Computed values

tetragonal MnFePd₂Ni₄ intermetallic (P4/mmm) was studied in PET-OMat-S (machine-learned potential), where its volume equals 12.4 Å³ per atom.

rhombohedral HgZn₄SSe₄ (R3m) ((101̄0) plane strained biaxially by -0.5%) was studied in MACE-MPA-0 (machine-learned potential), where its energy relative to the unstrained cell equals 0.367 meV/atom and its mean in-plane stress, positive in tension equals -0.486 GPa.

tetragonal KNaAmTaO₅ (P4/nmm) was studied in r2SCAN, where its electron mass (in the ab plane) equals 7.5 m_e.

In the lab, ZnAs (Pbca) shows a volume of 19.49 Å³/atom (300 K, diffraction). Within r2SCAN, orthorhombic zinc arsenide (ZnAs) (Imm2) is found to have a volume of 20.4 Å³ per atom.